DFT results

| formula | symmetry | system | functional | remark | result | measured |
|---|---|---|---|---|---|---|
| orthorhombic NbMoWReSe8 | Pmm2, no. 25 | biaxial ε_∥ = +0.75%, (010) plane | PBEsol+DMFT | - | Sommerfeld coefficient γ 14.50 mJ/(mol K²) | - |
| scheelite-type PbMoO4 | - | - | r²SCAN | - | vib. entropy (50 K) 23.4 J/(mol K); vib. entropy (100 K) 60.0 J/(mol K); vib. entropy (200 K) 118.2 J/(mol K); vib. entropy (298 K) 161.4 J/(mol K); vib. entropy (600 K) 252.0 J/(mol K); vib. entropy (1000 K) 324.6 J/(mol K) | standard entropy = 166.1 J/(mol K) (298.15 K, evaluated compilation) |
| hexagonal HoCuSi | P63/mmc, no. 194 | - | r²SCAN | - | E above hull 0.0 meV atom⁻¹; electronic DOS g(E_F) 0.36 per eV per atom; γ_bare 2.55 mJ/(mol K²); ρ_calc 7.82 g/cm3 | - |
| glassy Ti0.68Zr0.32O2 | - | - | r2SCAN+rVV10 | a learned potential made the glass | S_vib at T = 300 K 2.09 k_B per atom; zero-point vibrational energy (ZPVE) 73.1 meV atom⁻¹ | - |
| BiAl3O6 | Cmc21 | - | PET-MAD, harmonic, at constant volume, on a structure that the potential relaxed and DFT didn't | - | constant-volume heat capacity C_V at 298 K (MLIP, harmonic approximation) 172 J/(mol K) | - |
| trigonal Ti5Co7 | P-3m1, no. 164 | - | PBEsol+DMFT | - | Sommerfeld coefficient γ 61.00 mJ/(mol K²) | - |
| VPd2Au5 | Pbam | - | r²SCAN | - | E above hull 0.0 meV atom⁻¹; cohesion energy 3.90 eV per atom; electronic DOS g(E_F) 0.33 per eV per atom; γ_bare 6.16 mJ/(mol K²); ρ_calc 15.68 g/cm3; formation enthalpy with spin-orbit coupling -0.161 eV per atom | - |
| tetragonal MgBeSi2P4 | I-4, no. 82 | - | PBEsol | - | coefficient of linear expansion at 300 K averaged over the three principal axes 3.347 ppm/K; Grüneisen constant γ at 300 K 0.484; isobaric heat capacity C_p at T = 300 K 160.16 J/(mol K); S(298.15 K) 158.16 J/(mol K) | - |
| tetragonal NbVMo2 | P4/mmm, no. 123 | - | PET-OMAD-S (machine-learned potential) | - | lowest optical-branch frequency at the BZ center (negative for an imaginary mode) 183.2 1/cm; coefficient of linear expansion at 300 K averaged over the three principal axes 6.413 ppm/K; α_⊥c(300 K) 6.418 ppm/K; linear expansion coefficient α_∥c at 300 K 6.402 ppm/K; Grüneisen constant γ at 300 K 1.579; isobaric heat capacity C_p at T = 300 K 93.40 J/(mol K) | - |
| trigonal Sr2(CN2)F2 | P-3m1, no. 164 | - | r²SCAN | - | vib. entropy (50 K) 12.6 J/(mol K); vib. entropy (100 K) 46.2 J/(mol K); vib. entropy (200 K) 114.8 J/(mol K); vib. entropy (298 K) 166.6 J/(mol K); vib. entropy (600 K) 270.2 J/(mol K); vib. entropy (1000 K) 352.8 J/(mol K) | - |
| orthorhombic YMgRh | Pnma, no. 62 | - | r²SCAN | - | E above hull 0.0 meV atom⁻¹; cohesion energy 4.42 eV per atom; electronic DOS g(E_F) 0.49 per eV per atom; γ_bare 3.48 mJ/(mol K²); ρ_calc 5.82 g/cm3 | - |
| tetragonal MgRh3In2 | P4/mmm, no. 123 | - | r²SCAN | - | E above hull 40 meV atom⁻¹; cohesion energy 4.37 eV per atom; electronic DOS g(E_F) 0.23 per eV per atom; γ_bare 3.30 mJ/(mol K²); ρ_calc 9.80 g/cm3 | - |
| orthorhombic Ca3Ga9Al2 | Immm, no. 71 | - | r²SCAN | - | E above hull 53 meV atom⁻¹; cohesion energy 3.17 eV per atom; electronic DOS g(E_F) 0.32 per eV per atom; γ_bare 10.6 mJ/(mol K²); ρ_calc 4.88 g/cm3 | - |
| cubic AuBi2 | Pa-3, no. 205 | - | r2SCAN+rVV10 | - | E above hull 0.0 meV atom⁻¹; cohesion energy 2.97 eV per atom; electronic DOS g(E_F) 0.47 per eV per atom; γ_bare 3.30 mJ/(mol K²); ρ_calc 12.25 g/cm3 | - |
| hexagonal K6TcP4 | P63mc, no. 186 | - | r2SCAN+rVV10 | - | E above hull 0.0 meV atom⁻¹; cohesion energy 2.88 eV per atom; electronic DOS g(E_F) 0.46 per eV per atom; γ_bare 11.8 mJ/(mol K²); ρ_calc 2.24 g/cm3 | - |
| tetragonal ScHfPd2 | P4/mmm, no. 123 | - | r²SCAN | - | E above hull 45 meV atom⁻¹; cohesion energy 5.40 eV per atom; electronic DOS g(E_F) 0.79 per eV per atom; γ_bare 7.44 mJ/(mol K²); ρ_calc 10.05 g/cm3; formation enthalpy with spin-orbit coupling -0.753 eV per atom | - |
| orthorhombic Na2CaZnBi2 | Pmc21, no. 26 | - | r2SCAN+rVV10 | - | E above hull 0.0 meV atom⁻¹; cohesion energy 2.47 eV per atom; electronic DOS g(E_F) 0.003 per eV per atom; γ_bare 0.036 mJ/(mol K²); ρ_calc 5.74 g/cm3; formation enthalpy with spin-orbit coupling -0.576 eV per atom | - |
| orthorhombic Sr4Pd3Zn | Pmm2, no. 25 | - | r²SCAN | - | E above hull 21 meV atom⁻¹; cohesion energy 3.15 eV per atom; electronic DOS g(E_F) 0.52 per eV per atom; γ_bare 9.76 mJ/(mol K²); ρ_calc 5.39 g/cm3 | - |
| Fe2CoNi2Ir7 | Cmmm | 1 + 1 superlattice | PBEsol+DMFT | - | Sommerfeld coefficient γ 61.12 mJ/(mol K²) | - |
| amorphous Sn65In21Zn14 oxide | - | - | r2SCAN+rVV10 | a learned potential made the glass | S_vib at T = 300 K 2.48 k_B per atom; zero-point vibrational energy (ZPVE) 66.1 meV atom⁻¹ | - |
| hexagonal ScRh3B2 | P6/mmm, no. 191 | applied [0001]–[1-100] shear of +4.5% | PBEsol+DMFT | - | Sommerfeld coefficient γ 5.988 mJ/(mol K²) | - |
| rhombohedral Mg3Au4Ge | R-3m, no. 166 | - | r²SCAN | - | E above hull 85 meV atom⁻¹; cohesion energy 3.24 eV per atom; electronic DOS g(E_F) 0.29 per eV per atom; γ_bare 5.36 mJ/(mol K²); ρ_calc 10.98 g/cm3; formation enthalpy with spin-orbit coupling -0.402 eV per atom | - |
| hexagonal Sr7Ca | P-6m2, no. 187 | - | r²SCAN | - | E above hull 0.0 meV atom⁻¹; cohesion energy 1.86 eV per atom; electronic DOS g(E_F) 0.48 per eV per atom; γ_bare 9.12 mJ/(mol K²); ρ_calc 2.48 g/cm3 | - |
| amorphous Si76Sr24 oxide | - | - | r2SCAN+rVV10 | a learned potential made the glass | S_vib at T = 300 K 2.02 k_B per atom; zero-point vibrational energy (ZPVE) 94.1 meV atom⁻¹ | - |